DFT results

VCrB3 (space group Cmcm) by r2SCAN → ρ 5.64 g/cc, signed distance to the hull of all other phases (positive above) 5 meV atom⁻¹, energy of cohesion 5.98 eV per atom
CaNi2Ge2 (space group I4/mmm) by PBEsol → elastic tensor component C33 152.6 GPa, elastic tensor component C44 46.02 GPa, ν (Hill average) 0.311, polycrystalline P-wave velocity 4.994 km s⁻¹, S-wave velocity of the polycrystalline material 2.615 km s⁻¹, ΘD (elastic) 344.9 K
K2NiF4-type Rb2MgF4 (space group I4/mmm) by PBE0 → volume 16.5 Å3/atom
ThInSn (space group I41/amd) by PBE → net magnetic moment μ 0.00 μ_B/atom
NaIn (space group Fd-3m), (001) biaxial strain, ε = +2.4% by PBEsol → wavenumber of the lowest-lying optical phonon at the Brillouin zone centre (negative if imaginary) 93.46 cm^-1
half-Heusler TiPtGe (space group F-43m) by GW (G₀W₀@PBE) → theoretical VBM–CBM gap 1.28 eV
RbSnIO6 (space group P312) by r2SCAN → volume 17.1 Å3/atom
RbF (space group Fm-3m), at the lattice parameters of CsF by PET-OMAD-S (machine-learned potential) → polycrystalline P-wave velocity 2.783 km s⁻¹, S-wave velocity of the polycrystalline material 1.651 km s⁻¹, ΘD (elastic) 183.2 K [experimental value: unstrained RbF (Fm-3m): Debye temperature = 228 K; unstrained RbF (rock salt, Fm-3m): longitudinal speed of sound = 3.416 km/s (295 K, Hill average of single-crystal constants, ultrasonic pulse), transverse speed of sound = 1.828 km/s (295 K, Hill average of single-crystal constants, ultrasonic pulse)]
RbKSn2I6 (space group R3) by r²SCAN+rVV10 → formation enthalpy -0.98 eV per atom
PtCu3 (space group P-6m2) by PBE → volume 13.1 Å3/atom
Na2Hf(OH)6 (space group R-3), orbitals: H Hf Na O by r²SCAN+rVV10 → O p-orbital character of the CBM in the freestanding monolayer 2 %
cinnabar HgTe (space group P3121), species: Pt, start: crystal by r²SCAN+D4 (remark: the crystal is unstable) → energy released upon reaction with solid Pt 0.72 eV per atom
TaMoTe4 (space group Pm) by r²SCAN+rVV10 → volume 26.1 Å3/atom
Cs2CrI4Br (space group P4/mmm) by r²SCAN+U → formation enthalpy -1.19 eV per atom
Tl4HgBr6 (space group Im-3m) by r²SCAN+rVV10 → volume 36.3 Å3/atom [experimental value: Tl4HgBr6 (P4/mnc): volume = 32.29 Å³/atom (diffraction)]
KInSn2 (space group C2221), start: r²SCAN by GW (G₀W₀@r²SCAN) → theoretical VBM–CBM gap 0.52 eV
WI4F2 (space group C2/m) by r²SCAN+rVV10 → ρ 5.77 g/cc, energy of cohesion 3.28 eV per atom
Hf5CN4 (space group R-3m) by r2SCAN → theoretical VBM–CBM gap 0.00 eV
Mg4Rh3Au (space group Im-3m) by LDA → formation enthalpy -0.52 eV per atom
B2NP (space group P-6m2) by vdW-DF (remark: doubtful) → harmonic average of the effective mass of holes over crystal directions 0.160 mₑ
Al3RhO6 (space group R-3) by r2SCAN → volume 9.0 Å3/atom
Cu2MgSiS4 (space group Pmn21) by r²SCAN+rVV10 → volume 18.4 Å3/atom [experimental value: volume = 18.83 Å³/atom (293 K, diffraction)]
CdCl2 (space group R-3m), sheet, 4 layers by CHGNet 0.3.0+D3(BJ) (machine-learned potential) → cleavage energy Ecl 0.16 J m⁻²
NaPt2Se3 (space group R-3m) by HSE06 → theoretical smallest direct gap 1.25 eV
Pb3Si5 (space group Pmm2), uniaxial strain ε = +0.5% along [100] by r2SCAN → DOS near EF (about ±0.2 eV) 0.200 states/eV per atom, strain-induced change in total energy 0.107 meV atom⁻¹, uniaxial normal stress (compression negative) 0.371 GPa
HoOCl (space group P4/nmm) by r²SCAN+D4 → min ω_opt(Γ) 100 cm^-1, top of the phonon spectrum at Γ with the LO–TO correction applied 590 cm^-1, lowest principal static relative permittivity 10.35
BiSb3Te6 (space group Pm), sheet, 2 layers by PBE+D3(BJ) → theoretical VBM–CBM gap 0.41 eV [experimental value: bulk BiSb3Te6 (alloy, R-3m): band gap = 0.17 eV (FTIR absorption edge)]
KNb2Cl11 (space group P-1) by r²SCAN+rVV10 → theoretical Kane energy at the minimum direct band gap 0.00 eV
Hf4Ni4Sn3Ge (space group P-43m) by PBEsol → formation enthalpy -0.70 eV per atom
In2AlN3 (space group P-3m1) by PBE (remark: doubtful) → harmonic average of the effective mass of holes over crystal directions 0.683 mₑ
O3-type NaCrS2 by r²SCAN+rVV10 → theoretical smallest direct gap 1.88 eV
InOCl (space group Pmmn), gap: G0W0 by the Bethe-Salpeter equation (on r²SCAN's bands, from G0W0's gap) → theoretical first bright exciton energy (based on the G0W0 gap) 4.38 eV